Simulation summary

[r2SCAN] Lu8Te (P-62m) (remark: metallic, and in good metals electrons carry most of the heat): B/G = 1.33, v_l = 3.25 km/s, S-wave velocity V_S = 1.99 km/s, mean sound velocity v_m = 2.20 km/s, T_Debye = 214 K, minimum lattice thermal conductivity = 0.43 W m-1 K-1
[r2SCAN] BiBaO3 (C2/m) (remark: metallic, and in good metals electrons carry most of the heat): B/G = 1.49, v_l = 4.05 km/s, S-wave velocity V_S = 2.41 km/s, mean sound velocity v_m = 2.67 km/s, T_Debye = 309 K, minimum lattice thermal conductivity = 0.75 W m-1 K-1
[r2SCAN] Ru2Rh9Pt (P4/mmm) (remark: metallic, and in good metals electrons carry most of the heat): B/G = 1.74, v_l = 6.22 km/s, S-wave velocity V_S = 3.55 km/s, mean sound velocity v_m = 3.94 km/s, T_Debye = 489 K, minimum lattice thermal conductivity = 1.3 W m-1 K-1
[r2SCAN+rVV10] SnSbSe4 (C2/m) (remark: metallic, and in good metals electrons carry most of the heat): B/G = 1.72, v_l = 3.17 km/s, S-wave velocity V_S = 1.82 km/s, mean sound velocity v_m = 2.02 km/s, T_Debye = 202 K, minimum lattice thermal conductivity = 0.43 W m-1 K-1
[r2SCAN+U] FeBi25O39 (P1): B/G = 1.58, v_l = 3.14 km/s, S-wave velocity V_S = 1.84 km/s, mean sound velocity v_m = 2.04 km/s, T_Debye = 239 K, minimum lattice thermal conductivity = 0.58 W m-1 K-1
[r2SCAN] Al5Ag5SrBa (Amm2) (remark: metallic, and in good metals electrons carry most of the heat): B/G = 1.88, v_l = 4.34 km/s, S-wave velocity V_S = 2.42 km/s, mean sound velocity v_m = 2.69 km/s, T_Debye = 287 K, minimum lattice thermal conductivity = 0.66 W m-1 K-1
[r2SCAN] Mo4W2NbTa2 (C2/m) (remark: metallic, and in good metals electrons carry most of the heat): B/G = 2.26, v_l = 5.48 km/s, S-wave velocity V_S = 2.89 km/s, mean sound velocity v_m = 3.23 km/s, T_Debye = 379 K, minimum lattice thermal conductivity = 0.97 W m-1 K-1
[r2SCAN] InIr4La2As3 (P-4m2) (remark: metallic, and in good metals electrons carry most of the heat): B/G = 3.03, v_l = 4.31 km/s, S-wave velocity V_S = 2.06 km/s, mean sound velocity v_m = 2.32 km/s, T_Debye = 257 K, minimum lattice thermal conductivity = 0.65 W m-1 K-1
[r2SCAN] Ni4LuP2 (P4_2/mnm) (remark: metallic, and in good metals electrons carry most of the heat): B/G = 2.24, v_l = 5.77 km/s, S-wave velocity V_S = 3.05 km/s, mean sound velocity v_m = 3.41 km/s, T_Debye = 439 K, minimum lattice thermal conductivity = 1.2 W m-1 K-1 [measured: Debye temperature 420.5 K (polycrystal, calorimetric, T^3 term of the heat capacity below 10 K)]
[r2SCAN] InRuNiMg (F-43m) (remark: metallic, and in good metals electrons carry most of the heat): B/G = 1.98, v_l = 5.35 km/s, S-wave velocity V_S = 2.94 km/s, mean sound velocity v_m = 3.28 km/s, T_Debye = 396 K, minimum lattice thermal conductivity = 1.0 W m-1 K-1
[r2SCAN] Rh2TaSn (I4/mmm) (remark: metallic, and in good metals electrons carry most of the heat): B/G = 3.27, v_l = 4.90 km/s, S-wave velocity V_S = 2.28 km/s, mean sound velocity v_m = 2.57 km/s, T_Debye = 303 K, minimum lattice thermal conductivity = 0.83 W m-1 K-1
[r2SCAN] Zn6Mg6Ba (Immm) (remark: metallic, and in good metals electrons carry most of the heat): B/G = 1.36, v_l = 4.76 km/s, S-wave velocity V_S = 2.90 km/s, mean sound velocity v_m = 3.20 km/s, T_Debye = 353 K, minimum lattice thermal conductivity = 0.81 W m-1 K-1
[r2SCAN] HfMnGa5 (P4/mmm) (remark: metallic, and in good metals electrons carry most of the heat): B/G = 2.10, v_l = 4.35 km/s, S-wave velocity V_S = 2.35 km/s, mean sound velocity v_m = 2.62 km/s, T_Debye = 307 K, minimum lattice thermal conductivity = 0.78 W m-1 K-1
[r2SCAN] AuAgSe (Cmcm): B/G = 3.26, v_l = 2.35 km/s, S-wave velocity V_S = 1.09 km/s, mean sound velocity v_m = 1.23 km/s, T_Debye = 128 K, minimum lattice thermal conductivity = 0.30 W m-1 K-1
[r2SCAN] MgMnZn6 (Pmm2) (remark: metallic, and in good metals electrons carry most of the heat): B/G = 2.16, v_l = 4.43 km/s, S-wave velocity V_S = 2.37 km/s, mean sound velocity v_m = 2.65 km/s, T_Debye = 321 K, minimum lattice thermal conductivity = 0.85 W m-1 K-1
[r2SCAN] In4RhLa (Cmcm) (remark: metallic, and in good metals electrons carry most of the heat): B/G = 2.24, v_l = 3.84 km/s, S-wave velocity V_S = 2.03 km/s, mean sound velocity v_m = 2.27 km/s, T_Debye = 235 K, minimum lattice thermal conductivity = 0.53 W m-1 K-1